Computed values

Rb3PtH5 in No. 127, neutral Rb self-interstitial (Rb(i)), simulation box of 36 atoms | r2SCAN+D3(BJ)-ATM (remark: doubtful: the moment doesn't fit the electron count, so bands are partly filled on this k-mesh) | calculated widest gap near the Fermi level 2.868 eV | calculated gap between filled and empty levels 0.000 eV
Ti2VAl in Cmcm | DFT (r2SCAN) | interband ε2 (3 eV) 20 | interband ε2 (5 eV) 7.5
Nb2FeB2 in No. 127 | DFT (r2SCAN) | shear modulus 169 GPa | Young's modulus 414 GPa | Poisson ratio 0.22 | density 7.65 g/cm³ | hydrostatic bulk modulus 247 GPa | universal anisotropy index 0.34
V6O7F5 in P1 | hybrid DFT (HSE06) | calculated least direct gap 1.15 eV
LaPd2SiP in I4mm | DFT (r2SCAN) | bulk modulus 129 GPa
non-crystalline Co0.37Fe0.3Nb0.11P0.22 | DFT (r2SCAN) (remark: a learned potential made the glass) | harmonic heat capacity (500 K) 0.432 J/(g K) | harmonic heat capacity (600 K) 0.437 J/(g K)
RbCuZrS3 in Cmcm, on the r2SCAN structure | r2SCAN0 | calculated least direct gap 2.37 eV; vs observed: band gap 1.44 eV (diffuse reflectance)
PbHg7Zn24S32 in No. 8 | r2SCANh | calculated band gap 1.99 eV
Sc2Zr2Zn in I4/mmm | DFT (r2SCAN) | energy of formation -0.13 eV/atom
BaTi(PO4)2 in No. 15 | an optimally tuned hybrid with spin-orbit coupling | calculated band gap 6.09 eV; vs observed: BaTi(PO4)2 (phase not stated): band gap 3.8 eV (298 K)
CuSb2F12 in P-1, at 300 K | r2SCAN+rVV10 | cubic forces at classical thermal displacements percent of harmonic 17 | four phonon percent of heat carrying phonons scattering 17 | tunnelling percent of conductivity 19
NiPtBi in No. 164 | r2SCAN+rVV10 | resistivity times mean free path along worst axis 29.6 ×10⁻¹⁶ Ω m² | spin polarisation of current 52 %
HfZr2NiIr2Ga3 (010) in No. 38, outermost layer Zr, subsurface Ir | DFT (r2SCAN) | tensile surface stress averaged over directions 1.9 N/m
P-3m1 Nd2O2Se(01-11) on I-42d CdSiAs2(110) | r2SCAN+rVV10 with HSE06 band edges (remark: 4f levels left out) | valence offset (film less substrate) -0.88 eV | conduction offset (film less substrate) 0.65 eV
V4MoRu3 in No. 47 | DFT (r2SCAN) | calculated band gap 0.00 eV
TiPdAu2 in No. 59 | DFT (r2SCAN) | elastic constant (C11) 276 GPa | elastic constant (C12) 117 GPa | elastic constant (C13) 116 GPa | elastic constant (C22) 297 GPa | elastic constant (C23) 127 GPa | elastic constant (C33) 271 GPa
C3H4LiN7O in No. 2 | r2SCAN+rVV10 | elastic constant (C24) 2.7 GPa | elastic constant (C25) 2.1 GPa | elastic constant (C26) -10.9 GPa | elastic constant (C34) 8.0 GPa | elastic constant (C35) 16.4 GPa | elastic constant (C36) -7.0 GPa
Nb3V in No. 63 | BEEF-vdW | volume 17.1 Å³/atom
NaW2O5(AsO4) in P212121, As on W's site, site 4a at 0.11 0.11 0.65 | r2SCAN with HSE06 band edges (remark: further charges may be stable) | zero phonon line (hole capture at charge -1) 1.72 eV | relaxation energy (hole capture at charge -1) 1.02 eV | classical barrier to nonradiative capture (hole capture at charge -1) 0.12 eV
Cu2SiTe3 (010) in No. 9 | r2SCAN+rVV10 | surface energy 0.53 J/m2
Ge0.08Te0.27Se0.65 glass | r2SCAN+rVV10 (remark: a learned potential made the glass) | density 4.714 g/cm³ | Young's modulus 14.130 GPa | mean coordination 2.236 | mean bond length 2.493 Å | formation energy 0.025 eV/atom
Na2CuAs in No. 63, +1% [001] uniaxial strain | SevenNet-l3i5 (machine-learned potential) | lowest optical phonon at the zone centre (negative if imaginary) 85.36 cm⁻¹
V2MoRu in Fm-3m | optB86b-vdW | volume 13.7 Å³/atom
MgPbS2 in No. 186 | rVV10 | energy of formation -1.03 eV/atom